Simulation summary

We ran PBEsol+DMFT on a (10-10)-oriented hexagonal In$_{3}$PdRu$_{2}$Sc$_{3}$ surface [P-62m, hexagonal] (thickness t = 13.2 Å) and found that its Sommerfeld parameter γ is 19.764 mJ/(mol K²).
When IrRhZnSi [F-43m] is calculated with PBEsol+DMFT, the Sommerfeld parameter γ is 4.428 mJ/(mol K²).
When orthorhombic Sc$_{2}$Te$_{4}$Ti [Cmmm, orthorhombic] is calculated with PBEsol+DMFT, the Sommerfeld parameter γ is 36.470 mJ/(mol K²).
We ran r2SCAN+rVV10 on ScAgBi2 [P4/nmm] and found that its E_above_hull is 110 meV per atom, its atomization energy per atom is 3.44 eV/atom, its DOS at the Fermi level is 0.30 per eV per atom, its band value of the electronic specific heat coefficient is 2.84 mJ/(mol K²), its mass per unit volume is 9.76 g/cm3 and its formation energy with SOC is -0.295 eV/atom.
We ran PBEsol+DMFT on hexagonal Nb$_{3}$Te$_{4}$ [P6$_{3}$/m, hexagonal] and found that its Sommerfeld parameter γ is 11.795 mJ/(mol K²). In experiments on it, the Sommerfeld coefficient is 18.69 mJ/(mol K²).
We ran DFT-r2SCAN on monoclinic AlAu$_{3}$Ti$_{2}$ [P2/m, monoclinic] and found that its E_above_hull is 76 meV per atom, its atomization energy per atom is 4.32 eV/atom, its DOS at the Fermi level is 0.46 per eV per atom, its band value of the electronic specific heat coefficient is 6.48 mJ/(mol K²), its mass per unit volume is 11.84 g/cm3 and its formation energy with SOC is -0.478 eV/atom.
We ran PBEsol+DMFT on tetragonal AlCo$_{2}$GaHf$_{2}$Ir$_{2}$ [P-4m2, tetragonal] (under biaxial strain of -1.6% in the (001) plane) and found that its Sommerfeld parameter γ is 34.936 mJ/(mol K²).
When orthorhombic CdHg$_{3}$Rh$_{2}$ [Cmmm, orthorhombic] is calculated with PBEsol+DMFT, the Sommerfeld parameter γ is 5.220 mJ/(mol K²).
We ran PBEsol+DMFT on orthorhombic Al$_{4}$IrNiPt$_{2}$ [Fmm2, orthorhombic] and found that its Sommerfeld parameter γ is 5.496 mJ/(mol K²).
We ran DFT-r2SCAN on hexagonal InNi$_{3}$ [P6$_{3}$/mmc, hexagonal] and found that its vibrational contribution to the entropy at 50 K is 9.6 J/(mol K), its vibrational contribution to the entropy at 100 K is 38.4 J/(mol K), its vibrational contribution to the entropy at 200 K is 90.8 J/(mol K), its vibrational contribution to the entropy at 298 K is 127.2 J/(mol K), its vibrational contribution to the entropy at 600 K is 194.4 J/(mol K) and its vibrational contribution to the entropy at 1000 K is 244.8 J/(mol K).
When monoclinic As$_{6}$PdRu [C2/m, monoclinic] is calculated with DFT-r2SCAN, the E_above_hull is 0.0 meV per atom, the atomization energy per atom is 3.78 eV/atom, the DOS at the Fermi level is 0.03 per eV per atom, the band value of the electronic specific heat coefficient is 0.48 mJ/(mol K²) and the mass per unit volume is 6.97 g/cm3.
When Mg14CuGa [P-6m2] is calculated with DFT-r2SCAN, the E_above_hull is 59 meV per atom, the atomization energy per atom is 1.91 eV/atom, the DOS at the Fermi level is 0.29 per eV per atom, the band value of the electronic specific heat coefficient is 11.0 mJ/(mol K²) and the mass per unit volume is 2.35 g/cm3.
We ran DFT-r2SCAN on cubic GaRhRuTi [F-43m, cubic] and found that its vibrational contribution to the entropy at 50 K is 4.8 J/(mol K), its vibrational contribution to the entropy at 100 K is 27.6 J/(mol K), its vibrational contribution to the entropy at 200 K is 76.0 J/(mol K), its vibrational contribution to the entropy at 298 K is 111.2 J/(mol K), its vibrational contribution to the entropy at 600 K is 178.0 J/(mol K) and its vibrational contribution to the entropy at 1000 K is 228.0 J/(mol K).
We ran DFT-r2SCAN on tetragonal Ag$_{5}$ScY$_{4}$ [P4/mmm, tetragonal] and found that its E_above_hull is 6 meV per atom, its atomization energy per atom is 3.79 eV/atom, its DOS at the Fermi level is 0.59 per eV per atom, its band value of the electronic specific heat coefficient is 13.8 mJ/(mol K²) and its mass per unit volume is 6.78 g/cm3.
We ran r2SCAN+rVV10 on amorphous Si$_{0.81}$Ca$_{0.19}$O$_{x}$ (remark: a learned potential made the glass; the cells have voids) and found that its S$_{vib}$(300 K) is 1.82 k_B per atom and its energy of zero-point motion is 98.1 meV per atom.
We ran DFT-r2SCAN on rhombohedral Pd$_{4}$Pt [R-3m, rhombohedral] and found that its E_above_hull is 7 meV per atom, its atomization energy per atom is 4.43 eV/atom, its DOS at the Fermi level is 1.50 per eV per atom, its band value of the electronic specific heat coefficient is 17.65 mJ/(mol K²), its mass per unit volume is 13.73 g/cm3 and its formation energy with SOC is -0.015 eV/atom.
We ran DFT-r2SCAN on Ti4InSb [C2/m] and found that its E_above_hull is 61 meV per atom, its atomization energy per atom is 4.27 eV/atom, its DOS at the Fermi level is 0.82 per eV per atom, its band value of the electronic specific heat coefficient is 11.64 mJ/(mol K²), its mass per unit volume is 6.46 g/cm3 and its formation energy with SOC is -0.329 eV/atom.
We ran DFT-r2SCAN on rhombohedral CCo$_{2}$Zn [R3m, rhombohedral] and found that its E_above_hull is 195 meV per atom, its atomization energy per atom is 4.47 eV/atom, its DOS at the Fermi level is 0.49 per eV per atom, its band value of the electronic specific heat coefficient is 4.60 mJ/(mol K²) and its mass per unit volume is 7.99 g/cm3.
We ran DFT-r2SCAN on orthorhombic LaRhSi$_{2}$ [Cmcm, orthorhombic] and found that its vibrational contribution to the entropy at 50 K is 12.0 J/(mol K), its vibrational contribution to the entropy at 100 K is 40.4 J/(mol K), its vibrational contribution to the entropy at 200 K is 90.0 J/(mol K), its vibrational contribution to the entropy at 298 K is 125.2 J/(mol K), its vibrational contribution to the entropy at 600 K is 192.0 J/(mol K) and its vibrational contribution to the entropy at 1000 K is 242.0 J/(mol K).
We ran DFT-r2SCAN on orthorhombic Co$_{2}$CuZr$_{2}$ [Immm, orthorhombic] and found that its E_above_hull is 87 meV per atom, its atomization energy per atom is 5.14 eV/atom, its DOS at the Fermi level is 0.80 per eV per atom, its band value of the electronic specific heat coefficient is 9.50 mJ/(mol K²) and its mass per unit volume is 7.82 g/cm3.
When tetragonal SnV$_{2}$ [I4/mmm, tetragonal] (at 6 gigapascals) is calculated with PBEsol+DMFT, the Sommerfeld parameter γ is 6.714 mJ/(mol K²).
We ran DFT-r2SCAN on tetragonal MgPd$_{5}$Y$_{4}$ [P4/mmm, tetragonal] and found that its E_above_hull is 36 meV per atom, its atomization energy per atom is 4.71 eV/atom, its DOS at the Fermi level is 0.46 per eV per atom, its band value of the electronic specific heat coefficient is 10.7 mJ/(mol K²) and its mass per unit volume is 7.44 g/cm3.
When HfPt9In2 [P4/mmm] is calculated with DFT-r2SCAN, the E_above_hull is 0.0 meV per atom, the atomization energy per atom is 5.89 eV/atom, the DOS at the Fermi level is 0.58 per eV per atom, the band value of the electronic specific heat coefficient is 16.4 mJ/(mol K²), the mass per unit volume is 18.56 g/cm3 and the formation energy with SOC is -0.671 eV/atom.
We ran r2SCAN+rVV10 on cinnabar (HgS) [P3$_{2}$21, trigonal] and found that its B$_{static}$ is 25 GPa, its bulk modulus at 0 K is 24 GPa, its bulk modulus at room temperature is 22 GPa, its Cp at room temperature is 47.2 J/(mol K) and its heat capacity per unit mass at room temperature is 0.203 J/g·K. In experiments on it, the bulk modulus is 19.4 GPa (cinnabar, diamond-anvil powder XRD) and the heat capacity is 48.4 J/(mol K) (at 298 K).